Simulation summary

Crystal	Symmetry	Case	Functional	Remark	Result	experimental value
AgIn3P2Se2	P-4m2	O on P's site	r2SCAN+rVV10 with HSE06 band edges	further charges may be stable	unpaired-electron count n_unp at a net charge of 0 1	-
Sc₅IrGa₂ intermetallic	I4/mmm, tetragonal	-	DFT-r2SCAN	-	formation energy from the elements -0.58 eV atom⁻¹	-
barium scandium sodium oxide Ba₂ScNaO₄	P4/mmm, tetragonal	-	DFT (LDA)	doubtful	total (electronic + ionic) dielectric constant 30.1	-
niobium boride Nb₃B₂	P4/mbm, tetragonal	holes	r2SCAN + SOC	The undoped crystal's own electrons and holes change the coefficient by 10 μV/K or more up to 10²¹ per cm³ at 300 K, up to 10²¹ at 600 K and up to 10²¹ at 900 K, and the second set's often at heavier doping and lower temperature too. Those values hang on the overlap, and on giving electrons and holes the same relaxation time. r2SCAN can close a real gap	Seebeck coefficient α for a doping density of 1e+18/cm³ at room temperature 5 μV/K; Seebeck coefficient α for a doping density of 1e+19/cm³ at room temperature 5 μV/K; Seebeck coefficient α for a doping density of 1e+20/cm³ at room temperature 5 μV/K; Seebeck coefficient α for a doping density of 1e+21/cm³ at room temperature 4 μV/K	-
CdC10N2H8I2	Cmmm	-	r2SCAN+rVV10	-	principal component of the electric field gradient at the nitrogen site -6.73 ×10²¹ V/m²; N-site field-gradient asymmetry parameter 0.22; magnitude of the N quadrupole coupling constant 3.33 MHz; position of the highest-frequency peak in the nitrogen NQR spectrum 2.68 MHz; principal component of the electric field gradient at the cadmium site -8.98 ×10²¹ V/m²; Cd-site field-gradient asymmetry parameter 0.11	-
IrSbS	Pca21	-	DFT-r2SCAN	-	formation energy relative to the convex hull 0.0 meV per atom; cohesion energy 4.79 eV atom⁻¹; volumetric mass density 10.25 g/cm³; DFT+SOC formation energy -0.573 eV atom⁻¹	IrSbS (tolovkite, P213): density 10.5 g/cm³
lanthanum rhodium selenide La₅Rh₃Se₂	R3̄m, rhombohedral	(011̄2) slab	DFT-r2SCAN	-	surface energy γ 0.82 J/m^2	-
SrPd₅(112̄1)/4H SiC(101̄0)	-	-	r2SCAN+rVV10	-	shortest film–substrate distance 2.11 Å; interfacial dipole shift -1.46 eV	-
cesium silver tantalum selenide Cs₂AgTaSe₄	Fddd, orthorhombic	-	r2SCAN+rVV10	-	principal component of the electric field gradient at the tantalum site -3.20 ×10²¹ V/m²; Ta-site field-gradient asymmetry parameter 0.57; magnitude of the Ta quadrupole coupling constant 245 MHz; position of the highest-frequency peak in the tantalum NQR spectrum 50.7 MHz; principal component of the electric field gradient at the selenium site 9.77 ×10²¹ V/m²; Se-site field-gradient asymmetry parameter 0.40	-
CaTiF6	Fm-3m	-1% uniaxial strain along [110]	DFT-PBEsol	-	minimum optical phonon frequency ω_min at the Γ point (imaginary modes negative) 11.13 cm-1; average ε_∞ 2.155; mean long-wavelength refractive index 1.468	-
Pt₃Zn intermetallic	P4/mmm, tetragonal	-	DFT (LDA)	-	volume per atom 14.1 Å3/atom	Pt3Zn (Pm-3m): volume 14.75 Å³/atom (diffraction)
cesium tetrafluoroaurate	Immm, orthorhombic	holes	r2SCAN + SOC	-	Seebeck coefficient α for a doping density of 1e+18/cm³ at 900 K 778 μV/K; Seebeck coefficient α for a doping density of 1e+19/cm³ at 900 K 580 μV/K; Seebeck coefficient α for a doping density of 1e+20/cm³ at 900 K 381 μV/K; Seebeck coefficient α for a doping density of 1e+21/cm³ at 900 K 180 μV/K	-
C24H46Cl2P2Pt	P-1	-	r2SCAN+rVV10	-	cohesive energy with SOC 4.30 eV atom⁻¹	-
Y₄CoIn₃ intermetallic	P4/mmm, tetragonal	-	DFT-r2SCAN	-	volume-normalised absorption cross-section of a small spherical particle in water over 400–700 nm 14 μm²/μm³; volume-normalised absorption cross-section of a small spherical particle in water over 700–1350 nm 5.6 μm²/μm³	-
monolayer Bi₂Te₃ stacked on monolayer WS₂	-	-	HSE06 with r2SCAN's spin-orbit shift	-	calculated energy gap of the bottom layer 2.04 eV	-
amorphous Si₂₇.₆Y₆.₉O₆₅.₅	-	-	DFT-r2SCAN	a learned potential made the glass	E_form -3.067 eV atom⁻¹	-
Sr3Fe2MoO9	P-3m1	-	r2SCAN+U	-	K_0 160 GPa	-
cesium rubidium gold phosphide CsRb₂Au₃P₂	R3̄m, rhombohedral	-	r2SCAN+rVV10	-	volume per atom 28.9 Å3/atom	-
Sr₂Pd₄Ga₃Al intermetallic	P4̄m2, tetragonal	-	DFT-r2SCAN	-	interband imaginary permittivity ε″ at 3 eV 4.9; interband imaginary permittivity ε″ at 5 eV 4.4	-
vanadium nickel boride V₂NiB₂	P4/mbm, tetragonal	-	DFT-r2SCAN	-	shear modulus 172 GPa; modulus of elasticity in tension 427 GPa; Poisson's ratio (μ) 0.24; volumetric mass density 6.53 g/cm³; bulk modulus 279 GPa; universal anisotropy index (5G_V/G_R + K_V/K_R − 6) 1.0	-
strontium yttrium gold silicide SrYAuSi₃	Fmmm, orthorhombic	-	DFT-r2SCAN	-	K_0 87 GPa	-
calcium rhodium oxide CaRh₂O₄	Pnma, orthorhombic	at 600 K	DFT-r2SCAN	-	wavenumber below which vibrational modes carry 50% of the heat current 94 cm-1; wavenumber below which vibrational modes carry 90% of the heat current 219 cm-1	-
PdCrO4	I41md	-	DFT-r2SCAN	-	resistivity–mean free path product along the worst axis 61.7 ×10⁻¹⁶ Ω m²; spin polarization P of the electric current 100 %	-
Zr3TiSn4O12	R3m	(02-21) surface	DFT-r2SCAN	may be polar	surface energy γ 0.82 J/m^2	-